Calculated properties

crystal; space group; method; remark; result; measured
Cs₂TeCl₆(110)/Ge₃N₄(10-10) interface; -; r2SCAN+rVV10 with HSE06 band edges; -; "ΔEv (Cs₂TeCl₆ relative to Ge₃N₄) -0.77 eV; ΔEc (Cs₂TeCl₆ relative to Ge₃N₄) -1.41 eV"; -
Cu₂O₃; Fdd2; LDA; doubtful: the gap is so narrow that the bands may be crossed or inverted; theoretical lowest direct bandgap 0.040 eV; -
1T-S₂Sn; -; r2SCAN+D3; -; "single-crystal elastic constant C33 28.8 GPa; single-crystal elastic constant C44 9.1 GPa; single-crystal elastic constant C66 50.1 GPa"; C33 39 GPa (2H (also labelled 1T), trigonal berndtite, single crystal, 295 K, rho*v_L^2 from time-domain Brillouin scattering velocity)
HfPdPtZn; I-4m2; PBEsol; -; compression modulus 189 GPa; -